Calculated properties

La2PdN2 (space group I4/mmm, No. 139) was studied in r2SCAN, where its bulk modulus equals 116 GPa. TiN (space group Pm-3m, No. 221) was studied in PET-OMAD-S (machine-learned potential), where its bulk modulus equals 210 GPa. In experiments on TiN (Fm-3m), the bulk modulus is 292 GPa. Within r2SCAN, Fe5Rh3 (space group Cmmm, No. 65) is found to have a bulk modulus of 210 GPa. Within r2SCAN, FeIn2Te4 (space group Cm, No. 8) is found to have a bulk modulus of 26 GPa. Mn2GeO4 (space group Pbam) was studied in r²SCAN+U, where its bulk modulus equals 183 GPa. When Mn2GeO4 (olivine, Pnma) is measured, the bulk modulus is 123 GPa (powder, 300 K, high-pressure synchrotron x-ray diffraction). Nd4S3Br6 (space group C2/c, No. 15) was studied in r²SCAN+rVV10, where its bulk modulus equals 52 GPa. Ba2PtO4 (space group I41/acd, No. 142) was studied in r2SCAN, where its bulk modulus equals 116 GPa. Within r2SCAN, Sc8RhSn2 (space group Immm) is found to have a bulk modulus of 73 GPa.